Simulation summary

* C11H12Cl2N2OS2 (P-1): r2SCAN+rVV10 electron mass 7° off the [10−1] direction 5.2 m_e, me* at 11° from b 12 m_e, electron mass 16° off the [101] direction 26 m_e
* Nb5Cr (Cmmm): MACE-MPA-0 (machine-learned potential) V/N 17.1 A^3/atom
* MnGa2TeSe3 (P1): r2SCAN+rVV10 electric field gradient Vzz at Mn 1.57 ×10²¹ V/m², ηQ(Mn) 0.86, Mn quadrupolar coupling constant CQ (absolute value) 12.5 MHz, Mn NQR frequency ν_NQR (highest line) 3.39 MHz, electric field gradient Vzz at Te -32.4 ×10²¹ V/m², ηQ(Te) 0.65
* CeGa (Cmcm): TM average DOS within approximately ±0.2 eV of the Fermi level 2.013 states/eV per atom, average Fermi velocity 0.990 10⁵ m/s, degree of spin polarisation around EF 66.81 %, highest spin magnetic moment among all atomic sites 0.790 Bohr magnetons
* CsCl-type ThTe (110) deposited on wurtzite-derived Zn2PN3 (100): r2SCAN+rVV10 (remark: this method failed a lab check: work of separation) ideal work of separation (W_sep) 1.45 J/m^2
* SnGeSi3 (C2/m): revTPSS (remark: doubtful: it includes the strain energy of another functional's geometry) formation energy from the elements 0.08 eV per atom
* ScZr2Sn (Cmcm): r2SCAN electric field gradient Vzz at Sc -2.21 ×10²¹ V/m², ηQ(Sc) 0.03, Sc quadrupolar coupling constant CQ (absolute value) 11.8 MHz, Sc NQR frequency ν_NQR (highest line) 2.52 MHz, electric field gradient Vzz at Sn -4.47 ×10²¹ V/m², ηQ(Sn) 0.17
* BaZnCd3 (I4mm), cell parameters taken from BaZnIn3: r2SCAN+SOC theoretical band gap 0.00 eV
* TaPbP (P4/nmm): HSE03 V/N 20.0 A^3/atom
* Ba8Zr3Sb4O24 (I4/mmm), at 300 K: r2SCAN frequency at 50% cumulative lattice thermal conductivity for 100 nm grains 66 cm^-1, frequency at 90% cumulative lattice thermal conductivity for 100 nm grains 235 cm^-1
* Ti3V2W(PO4)6 (R3): r2SCAN+U shifted to the HSE06 gap theoretical excess of the optical onset over the energy gap 0.00 eV, direct absorption edge (α = 10 μm⁻¹) 1.43 eV, theoretical maximum power conversion efficiency of a 0.5 μm thick solar cell from direct absorption 23.3 %
* orthorhombic copper germanate (Pmma): MS-B86bl (remark: not the ground state) theoretical widest band gap in the vicinity of the Fermi level 0.848 eV, theoretical energy separation between the highest filled and lowest empty states 0.848 eV [observed: optical gap 3.5 eV (roughly, at an unstated temperature, from the absorption edge)]
* wurtzstannite copper cadmium germanium sulfide, antimony-for-germanium substitution: r2SCAN with HSE06 band edges photoluminescence linewidth at 300 K for recombination of a valence-band hole with the defect in charge state 0 0.30 eV
* Ga2Si2O7 (C2/m): r2SCAN bulk modulus under hydrostatic loading 175 GPa
* tetragonal AgAlS2 (101)/rhombohedral GeTe (11-20): r2SCAN+rVV10 with HSE06 band edges VBO (AgAlS2 − GeTe) -1.62 eV, CBO (AgAlS2 − GeTe) 0.87 eV
* ScFeSiSe (C2/m), 2/2 SL: r2SCAN magnetization M 0.58 Bohr magnetons per atom
* C6H4N2O7U (C2): r2SCAN+rVV10 shear modulus G 9.7 GPa, modulus of elasticity in tension 25.0 GPa, Poisson ratio 0.28, crystallographic density Dx 3.00 g/cm3, bulk modulus under hydrostatic loading 16.7 GPa, elastic anisotropy index Aᵁ 3.2
* calcium fluorosilicate (R-3): r2SCAN bulk modulus B 12 GPa
* I41/amd HfSiO4(110) on R-3m Sr3V2O8(01-12), fit 2: r2SCAN+rVV10 ideal work of separation (W_sep) 1.30 J/m^2, shortest interatomic distance across the interface 1.80 Å, interface dipole potential 1.01 eV
* HfNiCu4 (F-43m): r2SCAN (remark: metallic, and in good metals electrons carry most of the heat) bulk modulus divided by modulus of rigidity 2.60, longitudinal sound velocity 4.94 km s⁻¹, S-wave velocity VS 2.49 km s⁻¹, average sound velocity 2.79 km s⁻¹, ΘD 356 K, κL,min 1.0 W/(m K)
* Sc3Co2Ni (P4/mmm): mBEEF magnetization M 0.15 Bohr magnetons per atom
* C14H14N4O4 (P-1): G0W0+BSE Eb^exc of the direct-exciton ground state 2.656 eV
* KNa2 (P63/mmc), (10-10) surface plane, film thickness 19.0 Å: SOGGA average DOS within approximately ±0.2 eV of the Fermi level 0.554 states/eV per atom
* Ba5Sn3 (I4/mcm), positive charge carriers (holes): HSE06 + spin-orbit coupling 600 K Seebeck coefficient when doped to 1e+18 carriers per cubic centimeter 42 μV/K, 600 K Seebeck coefficient when doped to 1e+19 carriers per cubic centimeter 45 μV/K, 600 K Seebeck coefficient when doped to 1e+20 carriers per cubic centimeter 67 μV/K, 600 K Seebeck coefficient when doped to 1e+21 carriers per cubic centimeter 20 μV/K
* BaIr4In12 (Im-3m): r2SCAN C11 180 GPa, C12 5.2 GPa, C44 6.3 GPa
* Ba2MgZn4Ge3 (P-4m2): r2SCAN shear modulus G 35.8 GPa, modulus of elasticity in tension 88.0 GPa, Poisson ratio 0.23, crystallographic density Dx 5.82 g/cm3, bulk modulus under hydrostatic loading 54.2 GPa, elastic anisotropy index Aᵁ 0.20
* lanthana (Pbcn): r2SCAN low-frequency dielectric constant 26.0 [observed: La2O3 (phase not stated): static permittivity 30 (gate dielectric material)]
* Ca5InSn4 (P4/mmm): r2SCAN orbital-resolved DOS at EF for Ca 3d (eV⁻¹ per Ca atom) 0.23, orbital-resolved DOS at EF for In 5s (eV⁻¹ per In atom) 0.050, orbital-resolved DOS at EF for In 5p (eV⁻¹ per In atom) 0.51, orbital-resolved DOS at EF for Sn 5s (eV⁻¹ per Sn atom) 0.053, orbital-resolved DOS at EF for Sn 5p (eV⁻¹ per Sn atom) 0.40
* WAl5 (P6322), antimony-for-tungsten substitution, on 1 of 8 sublattice sites: optB88-vdW (remark: doubtful: it includes the strain energy of another functional's geometry) substitution energy 3.93 eV
* Ti6In2N (P4/mmm), (001) surface plane, terminated by 2 Ti, with TiIn beneath: r2SCAN WF 4.00 eV
* Hf2Mn3Fe (R-3m), (10-10) biaxial strain, ε = +2.25%: BEEF-vdW magnetization M 0.58 Bohr magnetons per atom
* Na2S3 (Fdd2): PBE0-1/3 theoretical band gap 4.31 eV